First-principles data

Fe1 Ni1 O12 Ta4 (Cmmm, #65); r²SCAN+U; C11: 421 GPa; C12: 29.2 GPa; C13: 148 GPa; C22: 411 GPa; C23: 159 GPa; C33: 381 GPa
Hf1 Ni1 Pd2 (P4/mmm, #123); DFT-r2SCAN; C11: 289 GPa; C12: 152 GPa; C13: 146 GPa; C33: 299 GPa; C44: 98.8 GPa; C66: 123 GPa
Ag2CuCoO4 (P2/m); r²SCAN+U; C44: 15.4 GPa; C55: 15.6 GPa; C66: 85.0 GPa; C15: 0.9 GPa; C25: -0.5 GPa; C35: 0.0 GPa
Co1 Pt3 (Pm-3m, #221); DFT-r2SCAN; C11: 339 GPa; C12: 196 GPa; C44: 118 GPa; vs experiment: C11 = 297 GPa (L12 ordered (Cu3Au type), single crystal, 300 K, inelastic neutron scattering), C44 = 102 GPa (L12 ordered (Cu3Au type), single crystal, 300 K, inelastic neutron scattering)
Ir1 O6 Sr3 (P1, #1); DFT-r2SCAN; C45: 0.1 GPa; C46: -3.4 GPa; C56: -1.2 GPa
Ca3 Ga4 Ni2 (C2/m, #12); DFT-r2SCAN; C11: 104 GPa; C12: 35.7 GPa; C13: 29.9 GPa; C22: 145 GPa; C23: 42.8 GPa; C33: 107 GPa
Co2 Sc2 Zn1 (Immm, #71); DFT-r2SCAN; C44: 24.5 GPa; C55: 46.5 GPa; C66: 51.4 GPa
Na3YBr6 (P21/c); r²SCAN+rVV10; C11: 29.9 GPa; C12: 16.4 GPa; C13: 12.4 GPa; C22: 44.5 GPa; C23: 13.8 GPa; C33: 35.6 GPa
C20H14N6PdS4 (P-1, #2); r²SCAN+rVV10; C44: 5.9 GPa; C55: 8.4 GPa; C66: 6.1 GPa; C14: -1.0 GPa; C15: 3.3 GPa; C16: -5.6 GPa
monoclinic Cu2SiS3; DFT-r2SCAN; C46: 12.6 GPa
NdNi4Si (Cmmm); DFT-r2SCAN; C44: 55.8 GPa; C55: 88.0 GPa; C66: 52.1 GPa
Ba1 Ga2 Te4 (P4/nbm, #125); r²SCAN+rVV10; C11: 40.7 GPa; C12: 16.3 GPa; C13: 14.8 GPa; C33: 63.4 GPa; C44: 14.9 GPa; C66: 14.3 GPa
Ca1 Cu4 Si2 (Cmmm, #65); DFT-r2SCAN; C44: 68.4 GPa; C55: 32.3 GPa; C66: 76.2 GPa
Au3 La2 Pt2 (C2/m, #12); DFT-r2SCAN; C46: 6.0 GPa
F1 O5 V3 (Pmn21, #31); r²SCAN+U and HSE06; C44: 137 GPa; C55: 109 GPa; C66: 108 GPa
CaBr2·4H2O (P-1); r²SCAN+rVV10; C11: 51.8 GPa; C12: 17.9 GPa; C13: 12.8 GPa; C22: 46.0 GPa; C23: 20.6 GPa; C33: 48.7 GPa
Fe1 Nb14 Pt1 (P4/mmm, #123); DFT-r2SCAN; C11: 287 GPa; C12: 132 GPa; C13: 129 GPa; C33: 282 GPa; C44: 55.0 GPa; C66: 46.8 GPa
Mg8NiZn2 (C2/m); DFT-r2SCAN; C11: 87.2 GPa; C12: 20.0 GPa; C13: 31.1 GPa; C22: 104 GPa; C23: 36.1 GPa; C33: 89.5 GPa
Au4 La3 Zn7 (C2/m, #12); DFT-r2SCAN; C46: -7.3 GPa
Al1 Ca2 Cu1 (Amm2, #38); DFT-r2SCAN; C44: 25.7 GPa; C55: 12.5 GPa; C66: 22.4 GPa
rodolicoite (FePO4); r²SCAN+U; C11: 42.3 GPa; C12: 13.5 GPa; C13: 13.8 GPa; C33: 68.7 GPa; C44: 23.1 GPa; C14: 5.3 GPa
Mo2 Si6 Ta1 (C222, #21); DFT-r2SCAN; C44: 155 GPa; C55: 162 GPa; C66: 171 GPa
CaMgSb (I4/mmm); r²SCAN+rVV10; C11: 90.3 GPa; C12: 38.2 GPa; C13: 17.3 GPa; C33: 103 GPa; C44: 27.6 GPa; C66: 48.0 GPa
Ca2Rh4CuAs3 (P-4m2); DFT-r2SCAN; C11: 166 GPa; C12: 102 GPa; C13: 121 GPa; C33: 190 GPa; C44: 37.9 GPa; C66: 48.8 GPa